DFT results

MgInSn in P2/m
functional: r²SCAN
formation energy from the elements: -0.03 eV atom⁻¹

CsVN$_2$ in Immm
functional: r²SCAN
formation energy from the elements: -0.82 eV atom⁻¹

SrCaSn$_2$ in P4/mmm
functional: r²SCAN
formation energy from the elements: -0.66 eV atom⁻¹

Ga$_2$PSb in R3m
functional: r²SCAN
formation energy from the elements: -0.29 eV atom⁻¹

ScNi$_6$Zn$_6$ in Immm
functional: r²SCAN
formation energy from the elements: -0.27 eV atom⁻¹

Zn2SiGeP2Sb2 in P1, 3 + 3 superlattice
functional: MS0
remark: doubtful: it includes the strain energy of another functional's geometry
formation energy from the elements: -0.08 eV atom⁻¹

Na2TiCrTe4 in P2/m
functional: optB88-vdW
remark: doubtful: it includes the strain energy of another functional's geometry
formation energy from the elements: -0.66 eV atom⁻¹

C$_{12}$H$_9$ClMnN$_8$ in P-1
functional: r2SCAN+rVV10
formation energy from the elements: 0.06 eV atom⁻¹

AgTaO3 in R-3
functional: r²SCAN
formation energy from the elements: -2.21 eV atom⁻¹

Sc$_3$HfC$_2$S$_2$ in P3m1
functional: r²SCAN
formation energy from the elements: -1.54 eV atom⁻¹

ScHf$_5$N$_5$ in C2/m
functional: r²SCAN
formation energy from the elements: -1.82 eV atom⁻¹

NbMn$_2$ Laves phase
functional: r2SCAN+rVV10
formation energy from the elements: -0.07 eV atom⁻¹
expt.: formation enthalpy -45.04 kJ/mol (C14 Laves, MgZn2-type, 298 K, drop isoperibolic calorimetry in Ni bath)

TiNbRu$_3$Al$_3$ in Pmm2
functional: PBEsol
formation energy from the elements: -0.37 eV atom⁻¹

LaSbO$_4$ in P2$_1$/c, NSP calculation
functional: r²SCAN
formation energy from the elements: -2.41 eV atom⁻¹

Ta$_3$Si in I-4
functional: PBEsol
formation energy from the elements: -0.44 eV atom⁻¹
expt.: Ta3Si (P42/n): formation enthalpy -154 kJ/mol (298 K)

ThMn4Al8 in I4/mmm
functional: r²SCAN
formation energy from the elements: -0.35 eV atom⁻¹

Th(SeO$_3$)$_2$ in Pna2$_1$
functional: r²SCAN
formation energy from the elements: -1.97 eV atom⁻¹

CsRb$_2$PuF$_6$ in P2$_1$/c
functional: r²SCAN
formation energy from the elements: -3.40 eV atom⁻¹

CrTiO$_3$ in C2
functional: r2SCAN+U
formation energy from the elements: -2.74 eV atom⁻¹

phi-AgIn2 in I4/mcm
functional: PET-OMat-S (machine-learned potential)
formation energy from the elements: -0.03 eV atom⁻¹

Pd$_2$PtCu in Cmcm
functional: r²SCAN
formation energy from the elements: -0.06 eV atom⁻¹

Sc6PtZn3 in P21/m
functional: r²SCAN
formation energy from the elements: -0.49 eV atom⁻¹

Bi$_4$S$_4$I$_3$Cl in P3m1
functional: rVV10
formation energy from the elements: -0.68 eV atom⁻¹

Sc$_2$SiSe in R-3m
functional: LDA
remark: doubtful: it includes the strain energy of another functional's geometry
formation energy from the elements: -1.23 eV atom⁻¹